DFT results

HSE06 run on Tb3Sm5N8 (R-3m) (remark: 4f levels left out) finished: calculated E_g^dir = 0.69 eV
HSE06 run on TiAg4S5 (I4) finished: calculated E_g^dir = 0.56 eV, bandgap calculated with spin–orbit coupling (SOC) = 0.41 eV, calculated lowest direct bandgap including spin-orbit interaction = 0.56 eV
HSE06 run on CuCs2As (Cmcm) finished: calculated E_g^dir = 1.88 eV, bandgap calculated with spin–orbit coupling (SOC) = 1.66 eV
HSE06 run on C8H13ClN2O4Pd (P21/m) finished: calculated E_g^dir = 5.42 eV, bandgap calculated with spin–orbit coupling (SOC) = 5.38 eV
r²SCAN run on UThNa2N4 (P2/m) finished: calculated E_g^dir = 1.43 eV, bandgap calculated with spin–orbit coupling (SOC) = 1.01 eV
HSE06 run on Bi2Si2O7 (P21/c) finished: calculated E_g^dir = 3.96 eV, bandgap calculated with spin–orbit coupling (SOC) = 3.48 eV
HSE06 run on PuTl2CsI6 (P1) finished: calculated E_g^dir = 2.51 eV
r2SCANh run on Cu2AgSbTe4 (I-42m) finished: calculated E_g^dir = 0.28 eV, density ρ = 6.12 g/cm^3, energy relative to competing phases = 3 meV per atom
HSE06 run on BeAl2Te4 (I-4) finished: calculated E_g^dir = 2.49 eV, bandgap calculated with spin–orbit coupling (SOC) = 2.17 eV, density ρ = 4.70 g/cm^3, energy relative to competing phases = 11 meV per atom
HSE06 run on CdYCsF6 (Imma) finished: calculated E_g^dir = 6.47 eV, bandgap calculated with spin–orbit coupling (SOC) = 6.36 eV
GW (G0W0@r2SCAN) run on GaIn3N4 (Cm) finished: calculated E_g^dir = 0.83 eV, QP weight at the VBM = 0.69, quasiparticle weight at the conduction band minimum = 0.73, bandgap calculated with spin–orbit coupling (SOC) = 0.83 eV, calculated lowest direct bandgap including spin-orbit interaction = 0.83 eV
PBEsol-1/2 run on AgBiP2Se6 (R-3), on the r2SCAN+rVV10 structure finished: calculated E_g^dir = 2.04 eV [measured: smallest direct gap = 1.67 eV (at 20 K, by thermoreflectance, on a thin flake)]
HSE06 run on Tl2PbIn2Br6 (C2/m) finished: calculated E_g^dir = 2.49 eV, bandgap calculated with spin–orbit coupling (SOC) = 2.28 eV, calculated lowest direct bandgap including spin-orbit interaction = 2.28 eV
HSE06 run on CsSb2S4 (P-1) finished: calculated E_g^dir = 2.31 eV, bandgap calculated with spin–orbit coupling (SOC) = 1.91 eV [measured: band gap = 2.05 eV (experimental gap quoted from McCarthy and Kanatzidis)]
HSE06 run on Nb2BaO4 (Pbcm) finished: calculated E_g^dir = 1.52 eV, bandgap calculated with spin–orbit coupling (SOC) = 1.46 eV
HSE06 run on potassium pyrovanadate (C2/m) finished: calculated E_g^dir = 5.11 eV, bandgap calculated with spin–orbit coupling (SOC) = 5.07 eV
r²SCAN run on GaRhNbLi (F-43m) finished: calculated E_g^dir = 1.20 eV, bandgap calculated with spin–orbit coupling (SOC) = 0.60 eV
HSE06 run on CdLa2Se4 (Fd-3m) finished: calculated E_g^dir = 1.43 eV, bandgap calculated with spin–orbit coupling (SOC) = 1.29 eV
r2SCAN+rVV10 run on C12H14N2O2S2 (P-1) finished: calculated E_g^dir = 2.98 eV
HSE06 run on BaFeSe2O8 (P-1) finished: calculated E_g^dir = 2.89 eV
HSE06 run on GdNaSe2 (R-3m) finished: calculated E_g^dir = 2.71 eV
HSE06 run on NbScSr2O6 (P21/c) finished: calculated E_g^dir = 4.61 eV
HSE06 run on TaBeBO5 (P21/c) finished: calculated E_g^dir = 4.47 eV, density ρ = 6.86 g/cm^3, energy relative to competing phases = 192 meV per atom
HSE06 run on TmDy2Na3Te6 (C2/m) (remark: 4f levels left out) finished: calculated E_g^dir = 2.48 eV, bandgap calculated with spin–orbit coupling (SOC) = 1.48 eV, calculated lowest direct bandgap including spin-orbit interaction = 2.34 eV
HSE06 run on TiRbF4 (Cmcm) finished: calculated E_g^dir = 3.45 eV
r2SCAN+rVV10 run on C12H20Si2 (C2221) finished: calculated E_g^dir = 5.13 eV
r2SCAN+U run on WFr2F7 (C2/c) finished: calculated E_g^dir = 2.19 eV, bandgap calculated with spin–orbit coupling (SOC) = 2.18 eV
r²SCAN run on AgAsOS (P21) finished: calculated E_g^dir = 2.15 eV
HSE06 run on CdCa5Se6 (C2/m) finished: calculated E_g^dir = 2.98 eV, bandgap calculated with spin–orbit coupling (SOC) = 2.84 eV, calculated lowest direct bandgap including spin-orbit interaction = 2.84 eV
HSE06+D3 run on alpha-lithium orthoborate finished: calculated E_g^dir = 7.61 eV
HSE06 run on C6H2K2N2O4 (Pnma) finished: calculated E_g^dir = 3.83 eV, bandgap calculated with spin–orbit coupling (SOC) = 3.83 eV
HSE06 run on stannite-type silver zinc tin sulfide finished: calculated E_g^dir = 1.34 eV